Cl₂HY in P6₃/mmc, #194
functional: r2SCAN+rVV10
energy spacing of the two uppermost valence bands: 0.23 eV

CdMg₂S₂Se in Cmc2₁, #36, sulfur-site vacancy (V_S), growth conditions giving the lowest defect formation energy
functional: r2SCAN+rVV10 with HSE06 band edges
remark: further charges may be stable
E_f(q = +2, E_F = E_VBM): -1.26 eV
E_f(q = +1, E_F = E_VBM): 0.60 eV
E_f(q = 0, E_F = E_VBM): 2.06 eV

cryolite-type CuF₆Na₃
functional: r2SCAN+U
calculated smallest direct gap: 2.91 eV

Hf₄Pd in I4/mmm, #139
functional: r2SCAN
bulk modulus B: 117 GPa

CoEu₂O₁₄S₂Te₂ in P-1, #2, (010) face, terminated by 2 O over O
functional: r2SCAN
sphere-integrated magnetisation of the outermost europium atoms: 6.35 μB

CHfTeZr in P-3m1, #164, (11-20) face, slab thickness = 7.0 Å
functional: HSE06
work function φ: 3.9 eV

Cu₁₀Ge₃ in P6₃, #173
functional: r2SCAN
average Bader volume of Cu: 11.8 Å3
average Bader volume of Ge: 15.0 Å3

CoNa₃O₈Sc₃ in R-3m, #166
functional: HSE06
maximum absolute local magnetic moment on Co (atomic-sphere integration): 1.14 μB

SrPtIrO6 in P312
functional: r2SCAN
bulk modulus B: 104 GPa

diyttrium tritelluride in P-1, #2
functional: r2SCAN+rVV10 shifted to the HSE06 gap
n_∞: 2.83
high-frequency dielectric constant: 7.99
n(589 nm): 3.54
zero-frequency electronic birefringence Δn(0): 0.051
refractive-index anisotropy at 589 nm: 0.115
direct optical absorption onset E_onset at 1 μm⁻¹: 2.12 eV

α-GeTa₃, (110) face, terminated by Ta over Ta, Ta and Ge
functional: r2SCAN
surface relaxation Δz of the outer Ta atoms (relative to the slab center, outward positive): -0.33 Å

As₄Ca₅ in Cmce, #64
functional: HSE06 + spin-orbit coupling
S_undoped(600 K): -41 uV/K
S_undoped(900 K): -85 uV/K

Ca₄NPd in C2/c, #15
functional: r2SCAN
V_zz at the N nucleus: -0.89 ×10²¹ V/m²
η_Q(N): 0.60
N NQCC (absolute value): 0.440 MHz
highest nuclear quadrupole resonance frequency of nitrogen: 0.396 MHz

O₈P₂SnW in C2/m, #12
functional: r2SCAN+U
Weiss temperature: -37 K

Br₆CeSr in C2/m, #12
functional: r2SCAN+rVV10
effective density of states in the valence band at 300 K: 2.6e+20 cm⁻³
energy spacing of the two uppermost valence bands: 0.01 eV

BaPr2Se3 in P-3m1, (10-13) surface
functional: r2SCAN+rVV10
surface energy: 0.8 J m-2

Th3P4 in I-43d, holes
functional: r2SCAN + spin-orbit coupling
remark: The undoped crystal's own electrons and holes change the coefficient by 10 μV/K or more up to 10¹⁹ per cm³ at 600 K and up to 10²⁰ at 900 K, and the second set's often at heavier doping and lower temperature too. Those values, of which some even have their sign reversed, hang on the gap, and on giving electrons and holes the same relaxation time. r2SCAN usually makes a gap too narrow. HSE06 gives these bands a gap of 0.55 eV
maximum PF/τ at 300 K: 23 ×10¹⁰ W/(m K² s)
maximum PF/τ at 600 K: 56 ×10¹⁰ W/(m K² s)
maximum PF/τ at 900 K: 80 ×10¹⁰ W/(m K² s)

IrMo₇Se₁₆ in P1, #1
functional: r2SCAN+rVV10
crystallographic density D_x: 7.08 g/cc
decomposition energy (negative if stable): 96 meV/atom
crystal binding energy relative to isolated atoms: 4.48 eV per atom

BaPoS₃ in Pnma, #62
functional: r2SCAN+rVV10
average Bader volume of Ba: 28.0 Å3
average Bader volume of Po: 22.2 Å3
average Bader volume of S: 30.6 Å3

Ti(0001)/InAs(110), lattice match 2
functional: r2SCAN+rVV10
remark: this method failed a lab check: work of separation
work of separation per unit area: 2.61 J m-2

AuCa₈P₅ in I-4, #82
functional: r2SCAN
atomic volume: 24 Å^3/atom

Se₈V₅ in C2/m, #12
functional: PBEsol+DMFT at 600 K with a fixed double counting
percentage of magnetic-ion-derived states at the poorer edge of the DMFT gap E_g, reported as 0 if E_g is zero or set by a wide band: 0.00 %

Pt₂Si₃Y₃ in Cmcm, #63
functional: rev-vdW-DF2
density of states within about 0.4 eV of the Fermi energy: 0.401 states/eV per atom

rock-salt tantalum(IV) carbide, ε_biax = -1.2% in the (111) plane
functional: rVV10
atomic volume: 11 Å^3/atom
observed: unstrained TaC (Fm-3m): volume 11.04 Å³/atom (diffraction)